Simulation summary

Calculations on hole transport in O2Ti(B) (space group #12) with r2SCAN + spin-orbit coupling (remark: The holes are so heavy that they may hop rather than move in bands, which the calculation assumes) yield a Seebeck coefficient at 300 K (doping 1e+18 per cm³) of 767 μV/K, a Seebeck coefficient at 300 K (doping 1e+19 per cm³) of 569 μV/K, a Seebeck coefficient at 300 K (doping 1e+20 per cm³) of 372 μV/K and a Seebeck coefficient at 300 K (doping 1e+21 per cm³) of 187 μV/K.

Calculations on n-type carriers in GaInO3 (space group #148) with HSE06 + spin-orbit coupling yield a Seebeck coefficient at 300 K (doping 1e+18 per cm³) of -305 μV/K, a Seebeck coefficient at 300 K (doping 1e+19 per cm³) of -129 μV/K and a Seebeck coefficient at 300 K (doping 1e+20 per cm³) of -33 μV/K.

With DFT (r2SCAN), we obtain for Mg6Si2N (space group Fm-3m) a plasma frequency of 3.37 eV, a rms Fermi velocity of 4.41 ×10⁵ m/s and a resistivity times mean free path of 20.8 ×10⁻¹⁶ Ω m².

Calculations on hole transport in B4HfIr3 (space group #176) with HSE06 + spin-orbit coupling yield a Seebeck coefficient at 600 K (doping 1e+18 per cm³) of 6 μV/K, a Seebeck coefficient at 600 K (doping 1e+19 per cm³) of 6 μV/K, a Seebeck coefficient at 600 K (doping 1e+20 per cm³) of 6 μV/K and a Seebeck coefficient at 600 K (doping 1e+21 per cm³) of -1 μV/K.

Calculations on hcp Ti with anisotropic Eliashberg theory in r2SCAN yield a superconducting temperature by anisotropic Eliashberg theory in r2SCAN, with any correction for spin-orbit coupling of 2.4 K.

Calculations on Al2SSi (space group #122) with DFT (r2SCAN) yield a field gradient Vzz (Al) of -5.17 ×10²¹ V/m², a field gradient's asymmetry (Al) of 0.46, a quadrupole coupling size (Al) of 18.3 MHz, a highest NQR line (Al) of 5.30 MHz, a field gradient Vzz (Si) of -0.23 ×10²¹ V/m² and a field gradient's asymmetry (Si) of 0.00.

With Boltzmann equation in r2SCAN+rVV10, we obtain for BeP2Sn (space group #122) (temperature: 300) a mean lattice thermal conductivity at 300 K by the Boltzmann equation in r2SCAN of 35.26 W/(m K), a lattice thermal conductivity in its worst direction at 300 K by the Boltzmann equation in r2SCAN of 32.55 W/(m K), a ratio of the best direction's lattice thermal conductivity to the worst's at 300 K by the Boltzmann equation in r2SCAN of 1.13, a mean width of the phonons, as a share of their frequency, at 300 K by the Boltzmann equation in r2SCAN of 0.29 % and a share of the lattice thermal conductivity that is tunnelling between modes at 300 K by the Boltzmann equation in r2SCAN of 0.37 %.

With DFT (r2SCAN), we obtain for RhSnTe (space group P21/c) (at 300 K) a median free path (heat carriers) of 78 nm, a median speed (heat carriers) of 2.2 km/s and a median lifetime (heat carriers) of 31 ps.

Calculations on Nb3P6TeO24 (space group R3) with DFT (r2SCAN) yield a density of 3.29 g/cm³.

Calculations on the (0001) surface of PtZn2Ga (space group P63/mmc) (ending in Zn over PtGa) with DFT (r2SCAN) yield a surface energy of 1.04 J/m2.

Calculations on a potassium substitutional on barium in BaNbO6Sb (space group #163) (in the growth that favours it most) with r2SCAN with HSE06 band edges yield a formation energy with Fermi level in mid gap of 0.98 eV.

With r2SCAN+rVV10, we obtain for CaCl8Hg3 (space group #8) a mean Bader basin volume (Ca) of 13.2 Å³, a mean Bader basin volume (Hg) of 21.7 Å³ and a mean Bader basin volume (Cl) of 31.0 Å³.

With DFT (r2SCAN), we obtain for AgAu3Zr4 (space group #99) an elastic constant (C11) of 220 GPa, an elastic constant (C12) of 67.9 GPa, an elastic constant (C13) of 106 GPa, an elastic constant (C33) of 193 GPa, an elastic constant (C44) of 75.4 GPa and an elastic constant (C66) of 37.4 GPa.

Calculations on MnFeSi4 (space group Cmce) (double counting: fixed, bands: r2scan, kelvin: 600) with r2SCAN+DMFT at 600 K with a fixed double counting, paramagnetic, with an assumed rate for phonons yield a resistivity at 600 K by DMFT of 566 μΩ cm.

With DFT (r2SCAN), we obtain for O3SrTi (space group #194) an electron mass (in the ab plane) of 0.77 m_e and an electron mass (along c) of 0.89 m_e. Experiment gives O3SrTi (Pm-3m) an electron mass of 1.8 mₑ (roughly, a density-of-states mass, at light doping, below 9 K, from the electronic specific heat, on Nb-doped single crystals).

With DFT (r2SCAN), we obtain for CrTaZr (space group #74) an elastic constant (C44) of 55.1 GPa, an elastic constant (C55) of 36.0 GPa and an elastic constant (C66) of 46.4 GPa.